Simulation summary

NiRuSe4 (P2_1/c, #14) by r2SCAN => largest atomic moment 1.19 μB, magnetisation 0.00 T, lead of parallel spins over the best other order -78 meV per magnetic atom
Nb3Mn3BeSi2 (P-62m, #189) by r2SCAN => largest atomic moment 3.13 μB, magnetisation 0.74 T, size of the spin polarisation at Fermi level 46 %, lead of parallel spins over the best other order 39 meV per magnetic atom
CuMg2O3 (C2/m, #12) by HSE06 => largest atomic moment 0.73 μB, magnetisation 0.00 T, lead of parallel spins over the best other order -52 meV per magnetic atom
FeBe8Ge3Si4P16 (I-4, #82) by r2SCAN (remark: the magnetic order is undecided) => largest atomic moment 3.21 μB, magnetisation 0.09 T, size of the spin polarisation at Fermi level 100 %, lead of parallel spins over the best other order 13 meV per magnetic atom
Fe11Co2Pd3 (Pm-3m, #221) by r2SCAN => largest atomic moment 3.16 μB, magnetisation 2.17 T, size of the spin polarisation at Fermi level 58 %, lead of parallel spins over the best other order 127 meV per magnetic atom
Mg2IrO4 (Cmmm, #65) by r2SCAN => largest atomic moment 0.43 μB, magnetisation 0.00 T, lead of parallel spins over the best other order -4 meV per magnetic atom
Ba2MoN2 (R-3, #148) by r2SCAN+rVV10 => largest atomic moment 0.02 μB, magnetisation 0.00 T, size of the spin polarisation at Fermi level 0.00 %
NaTiHg (Pmmn) by r2SCAN => largest atomic moment 0.96 μB, magnetisation 0.02 T, size of the spin polarisation at Fermi level 1 %
CoTi2Te4 (C2/m, #12) by r2SCAN => largest atomic moment 1.65 μB, magnetisation 0.21 T, size of the spin polarisation at Fermi level 99 %, lead of parallel spins over the best other order 4 meV per magnetic atom
Gd2AsI2 (P-3m1, #164) by r2SCAN+rVV10 (remark: the magnetic order is undecided) => largest atomic moment 7.05 μB, magnetisation 0.00 T, size of the spin polarisation at Fermi level 0.00 %, lead of parallel spins over the best other order -4 meV per magnetic atom
Sc5AgIn2 (Cmmm, #65) by r2SCAN => largest atomic moment 0.54 μB, magnetisation 0.00 T, size of the spin polarisation at Fermi level 0.00 %, lead of parallel spins over the best other order -16 meV per magnetic atom
Cr2InAs3 (P21212) by r2SCAN+rVV10 (remark: the magnetic order is undecided) => largest atomic moment 3.15 μB, magnetisation 0.30 T, size of the spin polarisation at Fermi level 63 %, lead of parallel spins over the best other order -5 meV per magnetic atom
Nd3Mg3AgCd2 (P-62m, #189) by r2SCAN (remark: 4f moments left out; the magnetic order is undecided) => largest atomic moment 0.14 μB, magnetisation 0.08 T, size of the spin polarisation at Fermi level 29 %
Mn3Hg (P-4m2, #115) by r2SCAN => largest atomic moment 4.06 μB, magnetisation 0.00 T, size of the spin polarisation at Fermi level 0.00 %, lead of parallel spins over the best other order -38 meV per magnetic atom
V3Mn4Ga (Im-3m) by r2SCAN => largest atomic moment 2.95 μB, magnetisation 0.43 T, size of the spin polarisation at Fermi level 94 %
SrZn (Cmcm, #63) by r2SCAN (remark: the magnetic order is undecided) => largest atomic moment 0.03 μB, magnetisation 0.03 T, size of the spin polarisation at Fermi level 3 %
TiFeAl (Imma, #74) by r2SCAN => largest atomic moment 2.35 μB, magnetisation 0.30 T, size of the spin polarisation at Fermi level 5 %
HfMn6Ge6 (P6/mmm, #191) by r2SCAN => largest atomic moment 2.42 μB, magnetisation 0.00 T, size of the spin polarisation at Fermi level 0.00 %, lead of parallel spins over the best other order -15 meV per magnetic atom
CoSnO4 (P-1) by r2SCAN+U+rVV10 => largest atomic moment 0.89 μB, magnetisation 0.00 T, lead of parallel spins over the best other order -4 meV per magnetic atom
Rh2FeGa (P4/mmm, #123) by r2SCAN => largest atomic moment 3.40 μB, magnetisation 0.00 T, size of the spin polarisation at Fermi level 0.00 %, lead of parallel spins over the best other order -42 meV per magnetic atom
Y4CN (R-3m, #166) by r2SCAN => largest atomic moment 0.11 μB, magnetisation 0.07 T, size of the spin polarisation at Fermi level 24 %
VMoO5 (Pmn21) by r2SCAN+rVV10 => largest atomic moment 0.44 μB, magnetisation 0.00 T, lead of parallel spins over the best other order -2 meV per magnetic atom; vs expt.: VMoO5 (P4/n): ordered moment 0.41 μB (for V, 2 K, neutron powder diffraction)
TiVO3 (R-3) by r2SCANh => largest atomic moment 2.03 μB, magnetisation 0.00 T, lead of parallel spins over the best other order -242 meV per magnetic atom
La2Th3Sn3B (P6_3/mcm, #193) by r2SCAN (remark: the magnetic order is undecided) => largest atomic moment 0.17 μB, magnetisation 0.00 T, size of the spin polarisation at Fermi level 0.00 %, lead of parallel spins over the best other order -2 meV per magnetic atom
CaMnFeHfO6 (P2_1, #4) by r2SCAN => largest atomic moment 3.80 μB, magnetisation 0.00 T, lead of parallel spins over the best other order -115 meV per magnetic atom
Tl6HgTcP8O16F16 (C2/m, #12) by r2SCAN+rVV10 (remark: the magnetic order is undecided) => largest atomic moment 3.43 μB, magnetisation 0.08 T, lead of parallel spins over the best other order 0.0 meV per magnetic atom
CuMgOF2 (Cc, #9) by r2SCAN => largest atomic moment 0.67 μB, magnetisation 0.00 T, lead of parallel spins over the best other order -5 meV per magnetic atom
KFe3 (R-3m, #166) by r2SCAN => largest atomic moment 2.96 μB, magnetisation 0.00 T, size of the spin polarisation at Fermi level 0.00 %, lead of parallel spins over the best other order -4 meV per magnetic atom
MoCrB4 (P3m1, #156) by r2SCAN => largest atomic moment 2.28 μB, magnetisation 0.01 T, size of the spin polarisation at Fermi level 19 %, lead of parallel spins over the best other order -23 meV per magnetic atom
UMoO5 (Pcca, #54) by r2SCAN+U => largest atomic moment 0.89 μB, magnetisation 0.00 T, lead of parallel spins over the best other order -6 meV per magnetic atom
Sc2Fe (P-1, #2) by r2SCAN (remark: the magnetic order is undecided) => largest atomic moment 2.31 μB, magnetisation 0.00 T, size of the spin polarisation at Fermi level 0.00 %, lead of parallel spins over the best other order -4 meV per magnetic atom
Ca4CuHf3O12 (P-1) by r2SCAN (remark: the magnetic order is undecided) => largest atomic moment 0.61 μB, magnetisation 0.05 T, size of the spin polarisation at Fermi level 100 %, lead of parallel spins over the best other order -0.3 meV per magnetic atom